Compound; Space group; Case; Theory; Remark; Result; measured
WMoCSi; Pmm2; -; r²SCAN; -; "cell parameter a 2.928 Å; lattice constant b 3.059 Å; unit-cell parameter c 5.748 Å; ρ 10.32 g/cm³; mean NN distance 2.285 Å"; -
monoclinic Ge2Bi2Te5; Cm, #8; +2% (010) biaxial strain; GGA-PBE; -; "cell parameter a 14.10 Å; lattice constant b 6.183 Å; unit-cell parameter c 9.957 Å; ρ 6.366 g/cm³; mean NN distance 2.876 Å; shortest Bi–neighbor distance in the first coordination shell 2.952 Å"; unstrained Ge2Bi2Te5 (trigonal, P-3m1): density = 7.244 g/cm³ (from X-ray cell)
hcp Re; P6_3/mmc, #194; at p = 2 GPa; GGA-PBEsol; -; "cell parameter a 2.746 Å; unit-cell parameter c 4.437 Å; ρ 21.34 g/cm³; mean NN distance 2.727 Å; shortest Re–neighbor distance in the first coordination shell 2.727 Å; longest center-to-vertex distance in the Re coordination polyhedron 2.746 Å"; "Re (hcp, P63/mmc) at ambient pressure: a = 2.761, c = 4.458 Å (293 K); Re (hexagonal, P63/mmc) at ambient pressure: density = 21 g/cm³ (293.15 K)"
rocksalt SrO; -; -; GGA-PBEsol; -; "cell parameter a 5.123 Å; ρ 5.119 g/cm³; mean NN distance 2.561 Å; shortest Sr–neighbor distance in the first coordination shell 2.561 Å; longest center-to-vertex distance in the Sr coordination polyhedron 2.561 Å"; a = 5.156 Å (cubic), density = 5.1 g/cm³ (rock-salt)
monoclinic LaYTa2O8; P2, #3; -; GGA-PBEsol; -; "cell parameter a 5.198 Å; lattice constant b 5.555 Å; unit-cell parameter c 5.379 Å"; -
rhombohedral Ti2CN; R-3m, #166; -; r²SCAN; -; "cell parameter a 3.026 Å; unit-cell parameter c 14.88 Å"; -
epsilon-ZrH2; I4/mmm; at 10 GPa; GGA-PBEsol; -; "cell parameter a 3.467 Å; unit-cell parameter c 4.179 Å; ρ 6.162 g/cm³; mean NN distance 2.024 Å; shortest Zr–neighbor distance in the first coordination shell 2.024 Å; longest center-to-vertex distance in the Zr coordination polyhedron 2.024 Å"; "ZrH2 (I4/mmm) at ambient pressure: density = 5.61 g/cm³ (298 K); ZrH2 (tetragonal, I4/mmm) at ambient pressure: a = 3.519 Å (298 K, body-centred tetragonal cell)"
orthorhombic CdMgSSe; Pmm2, #25; substitutional As on the S site, substituted fraction x = 1/8; r²SCAN; -; "cell parameter a 4.220 Å; lattice constant b 4.235 Å; unit-cell parameter c 5.807 Å; average nearest-neighbor distance at the 4-coordinate dopant site 2.626 Å; atomic volume change ΔΩ/Ω0 0.975 %"; -
Co3Ru; P63/mmc; Pd substituting for Ru, 1 in 6; GGA-PBEsol; -; "cell parameter a 5.028 Å; unit-cell parameter c 4.010 Å; average nearest-neighbor distance at the 12-coordinate dopant site 2.526 Å; atomic volume change ΔΩ/Ω0 0.868 %"; -
tetragonal spinel Mn3O4; -; -; GGA-PBEsol; not the ground state; "cell parameter a 5.764 Å; unit-cell parameter c 9.344 Å; ρ 4.896 g/cm³; mean NN distance 1.945 Å"; a = 5.757, c = 9.424 Å (diffraction), density = 4.84 g/cm³ (hausmannite, given as specific gravity)
Mg10InAs; Amm2; -; GGA-PBEsol; -; "cell parameter a 10.20 Å; lattice constant b 3.240 Å; unit-cell parameter c 15.82 Å"; -
antifluorite Li2Se; Fm-3m, #225; at p = 8 GPa; GGA-PBEsol; -; "cell parameter a 5.661 Å; ρ 3.400 g/cm³; mean NN distance 2.451 Å; shortest Li–neighbor distance in the first coordination shell 2.451 Å; longest center-to-vertex distance in the Li coordination polyhedron 2.451 Å; volumetric strain -15.07 %"; "Li2Se (cF12, Fm-3m) at ambient pressure: a = 6.01 Å; Li2Se (fluorite, Fm-3m) at ambient pressure: density = 2.83 g/cm³ (X-ray)"
trigonal MgCdZnS3; P3m1, #156; -; GGA-PBEsol; -; "cell parameter a 3.959 Å; unit-cell parameter c 9.784 Å; ρ 3.731 g/cm³; mean NN distance 2.398 Å"; -
Al2PAs; P3m1; +3.6% biaxial strain in the (0001) plane; GGA-PBEsol; -; "cell parameter a 4.073 Å; unit-cell parameter c 6.351 Å; ρ 2.909 g/cm³; mean NN distance 2.423 Å; shortest P–neighbor distance in the first coordination shell 2.383 Å; longest center-to-vertex distance in the P coordination polyhedron 2.451 Å"; -
hexagonal AlCu; P6_3/mmc, #194; -; GGA-PBEsol; -; "cell parameter a 2.747 Å; unit-cell parameter c 8.088 Å; ρ 5.690 g/cm³; mean NN distance 2.570 Å"; AlCu (body-centered orthorhombic): density = 5.13 g/cm³
alpha-PtO2; P-3m1, #164; -; rev-vdW-DF2; -; "cell parameter a 3.151 Å; unit-cell parameter c 4.079 Å; ρ 10.75 g/cm³; mean NN distance 2.047 Å; average distance from Pt to its 6 nearest neighbors 2.047 Å"; a = 3.08, c = 4.19 Å (hexagonal), density = 10.2 g/cm³
orthorhombic HfZrMo2N4; Pmm2, #25; +1% (001) biaxial strain; r²SCAN; -; "cell parameter a 3.027 Å; lattice constant b 5.622 Å; unit-cell parameter c 5.174 Å; ρ 9.765 g/cm³; mean NN distance 2.216 Å; shortest N–neighbor distance in the first coordination shell 2.199 Å"; -
cubic perovskite KTaO3; -; at p = 10 GPa; GGA-PBEsol; -; "cell parameter a 3.932 Å; ρ 7.324 g/cm³; mean NN distance 2.129 Å; shortest Ta–neighbor distance in the first coordination shell 1.966 Å; longest center-to-vertex distance in the Ta coordination polyhedron 1.966 Å; volumetric strain -4.343 %"; KTaO3 (cubic perovskite, Pm-3m) at ambient pressure: a = 3.99 Å, density = 7.022 g/cm³ (calculated from crystal structure)
cristobalite-type BPO4; I-4; -; GGA-PBEsol; -; "cell parameter a 4.377 Å; unit-cell parameter c 6.674 Å; ρ 2.748 g/cm³; mean NN distance 1.479 Å; shortest O–neighbor distance in the first coordination shell 1.467 Å; longest center-to-vertex distance in the O coordination polyhedron 1.541 Å"; a = 4.34, c = 6.65 Å (tetragonal, grown by chemical transport), density = 2.81 g/cm³
monoclinic GaAlO3; Cm, #8; -; GGA-PBEsol; -; "cell parameter a 12.07 Å; lattice constant b 2.983 Å; unit-cell parameter c 5.722 Å"; -
spinel ZnAl2S4; -; -; GGA-PBEsol; -; "cell parameter a 9.975 Å; ρ 3.314 g/cm³; mean NN distance 2.343 Å"; a = 10.009 Å (α, spinel, single crystal), density = 3.29 g/cm³ (spinel, calculated from lattice parameter)
PtS; P42/mmc; -3% biaxial strain in the (001) plane; GGA-PBEsol; -; "cell parameter a 3.365 Å; unit-cell parameter c 6.230 Å; ρ 10.69 g/cm³; mean NN distance 2.293 Å; shortest Pt–neighbor distance in the first coordination shell 2.293 Å; longest center-to-vertex distance in the Pt coordination polyhedron 2.293 Å"; "unstrained PtS (cooperite, P42/mmc): a = 3.47, c = 6.11 Å (298 K, X-ray diffraction); unstrained PtS (cooperite, tetragonal, P42/mmc): density = 10.04 g/cm³"
monoclinic TiMo2SnS8; C2/m, #12; uniaxially strained by +0.75% along [100]; GGA-PBEsol; -; "cell parameter a 11.53 Å; lattice constant b 6.454 Å; unit-cell parameter c 7.376 Å; ρ 4.335 g/cm³; mean NN distance 2.416 Å; shortest Mo–neighbor distance in the first coordination shell 2.392 Å"; -
tetragonal SrC2; I4/mmm, #139; uniaxially strained by -2% along [110]; r²SCAN; -; "cell parameter a 4.071 Å; unit-cell parameter c 6.822 Å; ρ 3.280 g/cm³; mean NN distance 1.764 Å; shortest Sr–neighbor distance in the first coordination shell 2.784 Å; longest center-to-vertex distance in the Sr coordination polyhedron 2.980 Å"; "unstrained SrC2 (C11, CaC2 type, I4/mmm): a = 4.1, c = 6.68 Å; unstrained SrC2 (I4/mmm): density = 3.19 g/cm³ (pycnometry)"
orthorhombic AuCu2Sn; Ama2, #40; -; GGA-PBEsol; -; "cell parameter a 4.335 Å; lattice constant b 10.17 Å; unit-cell parameter c 5.715 Å; ρ 11.67 g/cm³; mean NN distance 2.629 Å; shortest interatomic distance 2.573 Å"; -
hexagonal ordered Ge0.75Si0.25; P-6m2, #187; substitutional In on the Ge site (site 1 of 3), substituted fraction x = 1/24; r²SCAN; -; "cell parameter a 3.965 Å; unit-cell parameter c 13.15 Å; average nearest-neighbor distance at the 4-coordinate dopant site 2.542 Å; atomic volume change ΔΩ/Ω0 1.540 %"; -
cubic ZrPtGe; F-43m, #216; -2% (111) biaxial strain; GGA-PBEsol; -; "cell parameter a 6.082 Å; ρ 10.61 g/cm³; mean NN distance 2.618 Å; shortest Ge–neighbor distance in the first coordination shell 2.615 Å; longest center-to-vertex distance in the Ge coordination polyhedron 2.689 Å; strain component in the direction normal to (111) 1.722 %"; -
CaC2-type YC2; -; at p = 3 GPa; r²SCAN; -; "cell parameter a 3.639 Å; unit-cell parameter c 6.154 Å; ρ 4.601 g/cm³; mean NN distance 1.672 Å; shortest Y–neighbor distance in the first coordination shell 2.431 Å; longest center-to-vertex distance in the Y coordination polyhedron 2.653 Å"; "YC2 (tetragonal, CaC2 type, I4/mmm) at ambient pressure: a = 3.66, c = 6.169 Å; YC2 (tetragonal, I4/mmm) at ambient pressure: density = 4.53 g/cm³"
rhombohedral CdCl2; R-3m, #166; -1.2% (0001) biaxial strain; PBE+D3(BJ); -; "cell parameter a 3.802 Å; unit-cell parameter c 17.65 Å; ρ 4.134 g/cm³; mean NN distance 2.639 Å; shortest Cd–neighbor distance in the first coordination shell 2.639 Å; longest center-to-vertex distance in the Cd coordination polyhedron 2.639 Å"; "unstrained CdCl2 (R-3m): density = 4.047 g/cm³ (298 K, specific gravity); unstrained CdCl2 (hexagonal, R-3m): a = 3.854, c = 17.46 Å"
tetragonal Bi2O2Se; I4/mmm, #139; +1.5% (001) biaxial strain; GGA-PBEsol; -; "cell parameter a 3.932 Å; unit-cell parameter c 12.01 Å; ρ 9.458 g/cm³; mean NN distance 2.519 Å; shortest Bi–neighbor distance in the first coordination shell 2.327 Å; longest center-to-vertex distance in the Bi coordination polyhedron 2.327 Å"; unstrained Bi2O2Se (tetragonal layered, I4/mmm): a = 3.88, c = 12.16 Å
orthorhombic InAlPAs; Pmm2, #25; -1.5% (001) biaxial strain; GGA-PBEsol; -; "cell parameter a 4.004 Å; lattice constant b 4.030 Å; unit-cell parameter c 5.862 Å; ρ 4.348 g/cm³; mean NN distance 2.438 Å; shortest Al–neighbor distance in the first coordination shell 2.386 Å"; -
ScGa2AlO6; R3; Hg substituting for Al, 1 in 4; GGA-PBE; -; "cell parameter a 5.149 Å; unit-cell parameter c 13.90 Å; average nearest-neighbor distance at the 6-coordinate dopant site 2.298 Å; atomic volume change ΔΩ/Ω0 4.583 %"; -